Computed values

1. orthorhombic CeRhSb (Pnma): r²SCAN compression modulus 99 GPa
2. orthorhombic MgHgSe2 (Pmn2_1): the RPA on the bulk modulus (on r2SCAN's orbitals) bulk modulus K calculated within the RPA 47.9 GPa
3. hexagonal Sr2Si3Al (P-6m2): MACE-MPA-0 (machine-learned potential) ΔH_f -0.37 eV/atom
4. Zn4Se3S (R3m), N on S's site, in the growth that favours it most: r2SCAN with HSE06 band edges formation energy for E_F in the middle of the band gap 1.67 eV
5. orthorhombic Gd2O2(CO3) (Ama2): r²SCAN average Gd Bader charge 2.19 e, average C Bader charge 2.37 e, average O Bader charge -1.35 e
6. Sc2Pd5Bi3 (P4/mmm): r2SCAN+rVV10 ΔH_f -0.53 eV/atom
7. CoPt (P4/nmm): r²SCAN compression modulus 239 GPa
8. tetragonal Ca2Pd (I4/mcm): r²SCAN minimum calcium–palladium bond distance d_min 3.08 Å
9. GaGeMoO6 (P42nm): HSE calculated minimum direct energy gap 2.45 eV
10. beta-NaAlO2, n-type conduction: HSE06+SOC Seebeck coefficient at 600 K and a carrier concentration of 1e+18 cm⁻³ -476 uV/K, Seebeck coefficient at 600 K and a carrier concentration of 1e+19 cm⁻³ -281 uV/K, Seebeck coefficient at 600 K and a carrier concentration of 1e+20 cm⁻³ -112 uV/K
11. triclinic Sr10Mg2Fe3Mo5O30 (P-1): r2SCAN+U shifted to the HSE06 gap refractive index n (λ → ∞) 2.39, high-frequency dielectric constant 5.73, index of refraction n for 589 nm light 2.25, static electronic birefringence 0.100, birefringence value (Δn) at λ = 589 nm 0.218, photon energy at which the direct absorption coefficient reaches 1 μm⁻¹ 1.09 eV
12. trigonal MgBeTe2 (P3m1): r2SCAN+rVV10 volumetric mass density 4.72 g/cc, decomposition energy ΔE_d (compound minus competing phases) 156 meV per atom, cohesive energy per atom 3.27 eV/atom
13. Zn8TeSe7 (F-43m), Al on Zn's site, site 16e at 0.13 0.13 0.13: r2SCAN with HSE06 band edges (remark: further charges may be stable) (+/0) CTL above the VBM 2.10 eV, donor ionization energy (+/0) 0.02 eV
14. V3Sn (100)/AlN (10-10): r2SCAN+rVV10 (remark: this method failed a lab check: work of separation) ideal work of separation 2.71 J m⁻²
15. Ag3SbSe4 (I-42m): r2SCAN+rVV10 C_abs/V of a small sphere in water (400–700 nm) 7.5 μm²/μm³, C_abs/V of a small sphere in water (700–1350 nm) 6.8 μm²/μm³
16. monoclinic SrIr2Sb2 (P2_1/m), Mössbauer hyperfine parameters of 193Ir: r²SCAN ⟨δ⟩ relative to Ir metal -0.32 mm/s
17. monoclinic La2RhSn2 (C2/m): r²SCAN Fermi-level DOS including spin-orbit effects 0.44 per eV per atom
18. trigonal Zn5Se4S (P3m1), temp. 300 K: r²SCAN cutoff frequency for 50% of the phonon heat transport in 100 nm grains 63 cm-1, cutoff frequency for 90% of the phonon heat transport in 100 nm grains 117 cm-1
19. hexagonal Ba3Ru(CN)3 (P6_3/m): r²SCAN maximum ρλ over the transport axes 378 ×10⁻¹⁶ Ω m²
20. orthorhombic Sc6Fe2Ag (Immm): r²SCAN maximum ρλ over the transport axes 33.5 ×10⁻¹⁶ Ω m², spin polarization of the current 23 %
21. monoclinic PdVTe4 (Cm): r2SCAN+rVV10 maximum ρλ over the transport axes 60.9 ×10⁻¹⁶ Ω m²
22. orthorhombic Sc2FeRhGa4 (Amm2): r²SCAN orbital-resolved DOS at E_F for Sc 3d (eV⁻¹ per Sc atom) 0.54, orbital-resolved DOS at E_F for Fe 3d (eV⁻¹ per Fe atom) 0.76, orbital-resolved DOS at E_F for Rh 4d (eV⁻¹ per Rh atom) 0.33, orbital-resolved DOS at E_F for Ga 4s (eV⁻¹ per Ga atom) 0.022, orbital-resolved DOS at E_F for Ga 4p (eV⁻¹ per Ga atom) 0.19
23. Heusler Co2FeGe: r²SCAN highest magnetic moment on any atom 3.12 μ_B, magnetization 1.51 T, energy by which FM order is favored over the best competing order 179 meV per magnetic atom; vs lab value: saturation moment per atom 1.525 μB (polycrystal, magnetometry)
24. rhombohedral Cd4ZnSe5 (R3m), Dy_{Cd}, lattice site 3a (0 0 0), growth environment most favourable for its incorporation: r2SCAN+rVV10 with HSE06 band edges formation energy for E_F in the middle of the band gap 0.44 eV
25. cubic ScCo4Ru (F-43m): r²SCAN C11 241 GPa, C12 160 GPa, C44 100 GPa
26. LiBa2GaS4 (P21/m): r2SCAN+rVV10 root-mean-square displacement of Li along one axis at 0 K 0.091 Å, root-mean-square displacement of Ba along one axis at 0 K 0.042 Å, root-mean-square displacement of Ga along one axis at 0 K 0.043 Å, root-mean-square displacement of S along one axis at 0 K 0.058 Å
27. monoclinic Hf5N2 (C2/c): LDA atomic volume 15.7 Å³/atom
28. orthorhombic CaSr3S4 (Cmmm): PET-OMat-S+D3(BJ) (machine-learned potential) atomic volume 25.7 Å³/atom
29. monoclinic Cu2In2TeS3 (C2), n-type conduction: HSE06+SOC Seebeck coefficient at 900 K and a carrier concentration of 1e+18 cm⁻³ -388 uV/K, Seebeck coefficient at 900 K and a carrier concentration of 1e+19 cm⁻³ -204 uV/K, Seebeck coefficient at 900 K and a carrier concentration of 1e+20 cm⁻³ -76 uV/K
30. cubic Cs4Ag3CaF12 (Im-3m): r²SCAN total magnetic moment per atom 0.00 μB/atom
31. cubic Mg3ZnS4 (P-43m), V_{Mg}, Δμ at the growth limit of lowest defect ΔH_f: r2SCAN with HSE06 band edges (remark: further charges may be stable) formation energy in the +4 charge state with the Fermi level at the valence band maximum 0.52 eV, formation energy in the +3 charge state with the Fermi level at the valence band maximum 0.47 eV, formation energy in the +2 charge state with the Fermi level at the valence band maximum 0.60 eV, formation energy in the 0 charge state with the Fermi level at the valence band maximum 2.78 eV, formation energy in the -1 charge state with the Fermi level at the valence band maximum 3.99 eV, formation energy in the -2 charge state with the Fermi level at the valence band maximum 6.26 eV
32. rhombohedral NaH3N3C3O3Cl (R3m): r²SCAN lowest ω_opt(Γ) (< 0 if imaginary) 53.76 cm-1, ⟨ε_∞⟩ 2.289, polarization-averaged long-wavelength refractive index 1.513, signed birefringence (n_ε − n_ω) -0.229